compound & space group & case & experiment & theory & remark & highest phonon wavenumber at q = 0 (without LO–TO splitting) [cm⁻¹] \\
\hline
rhombohedral Sr$_{3}$Ca$_{3}$TiS$_{8}$ & R$\bar{3}$m, #166 & - & - & r2SCAN+rVV10 & without LO-TO splitting & 287 \\
orthorhombic K$_{2}$PbO$_{3}$ & Pnma, #62 & - & - & r2SCAN meta-GGA & without LO-TO splitting & 600 \\
hexagonal Laves phase FeBe$_{2}$ & - & - & - & r2SCAN meta-GGA & without LO-TO splitting & 891 \\
orthorhombic TaNbPd$_{3}$ & Cmcm, #63 & using the TaNbAu$_{3}$ cell parameters & - & PET-OMAD-S (machine-learned potential) & without LO-TO splitting & 191 \\
monoclinic Li$_{6}$Gd(BO$_{3}$)$_{3}$ & P2$_{1}$/c, #14 & - & - & r2SCAN meta-GGA & without LO-TO splitting & 1422 \\
orthorhombic CoTeI & Pmmn, #59 & - & - & rVV10 & without LO-TO splitting & 231 \\
monoclinic SO$_{2}$ & P2$_{1}$, #4 & P = 3 GPa & SO2 (Aea2) at ambient pressure: highest zone-centre phonon = 1322 cm⁻¹ (infrared absorption) & CHGNet 0.3.0+D3(BJ) (machine-learned potential) & without LO-TO splitting & 1182 \\
orthorhombic MgIn$_{3}$Sn$_{2}$ & Cmmm, #65 & - & - & SevenNet-l3i5 (machine-learned potential) & doubtful: it relaxed to a cell whose proportions differ from the given one's by over 8%; without LO-TO splitting & 119 \\
β-Ga2Se3 & Cc & - & - & DFT (PBEsol) & without LO-TO splitting & 279 \\
orthorhombic Fe$_{3}$PtNi$_{2}$ & Cmmm, #65 & - & - & DFT (PBEsol) & without LO-TO splitting & 274 \\
Sc2GaAlN4 & P4mm & - & - & DFT (PBEsol) & without LO-TO splitting & 747 \\
trigonal CaSnSeO$_{6}$ & P312, #149 & - & - & r2SCAN+D3(BJ) & without LO-TO splitting & 687 \\
tetragonal Fe$_{2}$PtPd & P4/mmm, #123 & - & - & HSE06 hybrid DFT & without LO-TO splitting & 242 \\
tetragonal Pd$_{3}$Cd$_{2}$ & I4/mmm, #139 & - & - & PET-OMat-S (machine-learned potential) & without LO-TO splitting & 179 \\
D022 VAl$_{3}$ & - & - & - & r2SCAN meta-GGA & without LO-TO splitting & 401 \\
monoclinic Hg$_{3}$NCl$_{3}$ & Pm, #6 & - & - & r2SCAN meta-GGA & without LO-TO splitting & 531 \\
orthorhombic MoO$_{2}$F$_{2}$ & Pmc2$_{1}$, #26 & - & - & r2SCAN+rVV10 & has imaginary modes; without LO-TO splitting & 1030 \\
galena (PbS) & Fm$\bar{3}$m, #225 & +2% equibiaxial strain in (111) & unstrained PbS (Fm-3m): highest zone-centre phonon = 65 cm⁻¹ (at 300 K) & r2SCAN meta-GGA & without LO-TO splitting & 48 \\
K5BrI4 & I4/mmm & - & - & PET-MAD-S 1.6 (machine-learned potential) & without LO-TO splitting & 139 \\
CsC4O2N2H3S & C2/m & - & - & r2SCAN meta-GGA & without LO-TO splitting & 3214 \\
orthorhombic Fe$_{3}$CuNi$_{2}$Ge$_{2}$ & Fmmm, #69 & - & - & DFT (PBEsol) & without LO-TO splitting & 302 \\
LiIrBi2O6 & R3 & -1.2% biaxial strain in the (11-20) plane & - & r2SCAN meta-GGA & without LO-TO splitting & 634 \\
orthorhombic Ba$_{8}$Sr$_{2}$Mg$_{2}$Ga$_{2}$OsTa$_{2}$W$_{3}$O$_{30}$ & Immm, #71 & - & - & r2SCAN+U & without LO-TO splitting & 821 \\
potassium rubidium silver selenide (KRb3Ag4Se4) & I4mm & shear strain of +3.6% between the [001] and [110] directions & - & r2SCAN meta-GGA & without LO-TO splitting & 142 \\
wurtzite CdTe & - & - & CdTe (F-43m): highest zone-centre phonon = 141 cm⁻¹ (Raman scattering) & PET-MAD-S 1.6+D3(BJ) (machine-learned potential) & without LO-TO splitting & 147 \\
B19 WIr & Pmma, #51 & +1.6% equibiaxial strain in (001) & - & r2SCAN meta-GGA & without LO-TO splitting & 184 \\
Au4In7Cu & P-43m & - & - & DFT (PBEsol) & without LO-TO splitting & 163 \\
LiCdTeI & R3m & - & - & DFT (PBEsol) & without LO-TO splitting & 306 \\
monoclinic Au$_{2}$AsPO$_{8}$ & C2, #5 & - & - & DFT (PBEsol) & without LO-TO splitting & 1011 \\
rhombohedral LuBiO$_{3}$ & R$\bar{3}$, #148 & - & - & r2SCAN meta-GGA & without LO-TO splitting & 572 \\
Hf6NiGe2 & P-62m & +0.5% uniaxial strain along [0001] & - & DFT (PBEsol) & without LO-TO splitting & 223 \\
trigonal WMoSi$_{2}$C$_{4}$ & P3m1, #156 & - & - & PET-OMat-S (machine-learned potential) & without LO-TO splitting & 790 \\